r2SCAN+rVV10 with HSE06 band edges gives Ba$_{2}$ZnN$_{2}$(110) (I4/mmm) on a SiC(110) (F$\bar{4}$3m) substrate a valence band discontinuity ΔE$_{v}$ (positive if higher in Ba$_{2}$ZnN$_{2}$) of 0.59 eV and a conduction band discontinuity ΔE$_{c}$ (positive if higher in Ba$_{2}$ZnN$_{2}$) of -0.45 eV.

r2SCAN+rVV10 gives amorphous C38Si32H30 at 2.002 g/cm³ (remark: a learned potential made the glass) a Cahill-Pohl lower limit to the thermal conductivity at 300 K of 1.5 W/(m K), a Cahill–Pohl κ$_{min}$(T → ∞) of 2.0 W/(m K), a compressional wave velocity of 8.09 km s⁻¹ and a transverse speed of sound of 5.06 km s⁻¹.

PBE+D3 gives orthorhombic GdPd (space group Cmcm, #63) a formation energy per atom of -0.8 eV per atom. In experiments on it, the formation enthalpy is -165 kJ/mol (by direct synthesis calorimetry).

r2SCAN predicts that tetragonal CoRuIr$_{2}$ (space group P4/mmm, #123) has a Co-site μ$_{spin}$ magnitude (incl. SOC) of 1.95 μB, a Ru-site μ$_{spin}$ magnitude (incl. SOC) of 0.30 μB, an Ir-site μ$_{spin}$ magnitude (incl. SOC) of 0.26 μB and a net spin moment with SOC of 2.08 μB per formula unit.

MACE-MPA-0 (machine-learned potential) gives Li$_{Ag}$ (site 2 of 2) in triclinic KAgCdSe$_{2}$ (space group P$\bar{1}$, #2) (1/6 substitution) a substitution energy E$_{sub}$ of -1.3 eV.

r2SCAN gives triclinic ordered Hf$_{0.25}$Zr$_{0.75}$O$_{2}$ (space group P1, #1) an index of refraction (polarization at polar angle 4° from z, azimuth −74° from x) of 2.201, an index of refraction (polarization at polar angle 86° from z, azimuth 92° from x) of 2.211 and an index of refraction (polarization at polar angle 89° from z, azimuth −178° from x) of 2.265.

r2SCAN+U predicts that triclinic Sr$_{2}$Ni(SeO$_{3}$)$_{3}$ (space group P$\bar{1}$, #2) (at 300 kelvin) has a lattice thermal conductivity κ$_{L}$ in the a direction of 1.2 W/(m K), a κ$_{lat}$ (b axis) of 1.1 W/(m K) and a lattice thermal conductivity along the c axis of 1.4 W/(m K).

r2SCAN+rVV10 predicts that cubic Fr$_{2}$TlSbBr$_{6}$ (space group Fm$\bar{3}$m, #225) has a ⟨V$_{Bader}$⟩(Fr) of 48.9 Å3, a ⟨V$_{Bader}$⟩(Tl) of 28.1 Å3, a ⟨V$_{Bader}$⟩(Sb) of 19.9 Å3 and a ⟨V$_{Bader}$⟩(Br) of 41.9 Å3.